- antifluorite Li2Se, at 6 GPa: GW (G₀W₀@PBEsol) calculated Eg^dir 5.582 eV
- 4H-SiC [P63mc], at 3 GPa: GW (G₀W₀@PBE) calculated Eg^dir 4.304 eV; vs experiment: SiC (3C, F-43m) at ambient pressure: smallest direct gap 6.0 eV (298 K)
- B1 NaF, at 3 GPa: HSE06@PBE calculated Eg^dir 8.841 eV; vs experiment: NaF (NaCl structure, Fm-3m) at ambient pressure: band gap 11.6 eV
- Cd3STe2 [I-4m2]: DFT-LDA calculated Eg^dir 0.362 eV
- K2Te [Fm-3m]: GW (G₀W₀@PBE) calculated Eg^dir 3.792 eV
- fluorite-type MgF2, at 16 GPa: PBE0 calculated Eg^dir 11.13 eV; vs experiment: MgF2 (P42/mnm) at ambient pressure: band gap 12.4 eV (reflectance)
- ScAlN2 [P3m1]: GW (G₀W₀@PBE) calculated Eg^dir 4.537 eV
- HfZrO4 [R-3m], at 6 GPa: HSE03 calculated Eg^dir 5.067 eV